Tables give the atomic electron affinity of rubidium as 0.49 eV. The atomic electron affinity of strontium is 0.052 eV. What is the atomic electron affinity of yttrium? It is 0.31 eV. For zirconium, the atomic electron affinity is 0.43 eV. Tables give the atomic electron affinity of niobium as 0.92 eV. For molybdenum, the atomic electron affinity is 0.75 eV. The measured atomic electron affinity of ruthenium is 1.05 eV. The atomic electron affinity of the rhodium atom is 1.14 eV. Palladium's atomic electron affinity is 0.56 eV. The measured atomic electron affinity of silver is 1.30 eV.